Computed values

1. Sr5PbSe6 [C2/m]: HSE06 hybrid DFT calculated band-gap energy 3.22 eV
2. orthorhombic I₃KO₁₃V₂ [Ima2, orthorhombic]: HSE06 hybrid DFT calculated band-gap energy 2.80 eV
3. BaSrO4 [Amm2]: HSE06 hybrid DFT calculated band-gap energy 4.09 eV
4. MgO₄Ti₂ spinel [Fd3̄m, cubic], uniaxially strained by -2.4% along [111]: DFT (PBEsol) calculated band-gap energy 0.00 eV
5. InAsS4 [I-4]: TASK calculated band-gap energy 2.73 eV
6. tetragonal BeGeMgTe₄ [I4̄, tetragonal]: r2SCAN0 calculated band-gap energy 2.16 eV
7. palmierite-type O₈Sr₃V₂: HSE06 hybrid DFT calculated band-gap energy 5.29 eV; vs experiment: optical gap 3.85 eV (rhombohedral, fundamental absorption boundary, optical absorption)
8. monoclinic Cl₅F₃Ni₂ [Cm, monoclinic]: evGW@r2SCAN (remark: not the ground state; doubtful) calculated band-gap energy 1.61 eV
9. 3R-MoSe₂: HSE06+D3(BJ) calculated band-gap energy 1.38 eV; vs experiment: MoSe2 (R3m): optical gap 1.54 eV (nanostructure, 1 layer, photoluminescence)
10. Rb2AgTlF6 [Fm-3m]: M06-SX calculated band-gap energy 2.36 eV
11. MnRu2O6 [P-31m]: HSE06 hybrid DFT calculated band-gap energy 0.51 eV
12. monoclinic hafnium zirconium chloride (Hf₃ZrCl₈) [Cm, monoclinic]: DD-PBE0 calculated band-gap energy 1.31 eV
13. triclinic Ga₂MgSe₃Te [P1, triclinic]: r2SCAN+rVV10 calculated band-gap energy 2.22 eV
14. tetragonal AsGaN₄Sb₄ [I4̄m2, tetragonal], keeping the In₄GaN₄As lattice: r2SCAN meta-GGA calculated band-gap energy 0.00 eV
15. HgIn2O4 [Fd-3m]: BEEF-vdW calculated band-gap energy 0.20 eV
16. triclinic C₁₈H₁₀Cl₂O₂S₂ [P1̄, triclinic], P = 1 GPa: mBJ calculated band-gap energy 1.75 eV; vs experiment: C18H10Cl2O2S2 (P-1) at ambient pressure: optical gap 2.08 eV (295 K, optical spectroscopy)
17. CuBe2AlTe4 [I-4]: r2SCAN+rVV10 calculated band-gap energy 1.87 eV
18. CsMgCd3As3 [Pmm2]: HSE06 hybrid DFT calculated band-gap energy 1.16 eV
19. monoclinic cesium lithium copper telluride (Cs₂Li₃CuTe₃) [C2/m, monoclinic]: HSE06+D3 calculated band-gap energy 1.88 eV
20. La4C5Cl2 [C2/m]: HSE06 hybrid DFT calculated band-gap energy 0.00 eV
21. monoclinic LaAgAl₄ intermetallic [C2/m, monoclinic]: r2SCAN meta-GGA calculated band-gap energy 0.00 eV
22. rhombohedral calcium indium telluride (CaIn₂Te₂) [R3̄m, rhombohedral]: HSE06 hybrid DFT calculated band-gap energy 0.20 eV
23. Sr2NiO3Cl [P4/nmm], (100) surface, 9.5 Å film: DFT-LDA calculated band-gap energy 0.00 eV
24. rhombohedral RbSScSe [R3m, rhombohedral], keeping the KScSSe lattice: r2SCAN meta-GGA calculated band-gap energy 1.86 eV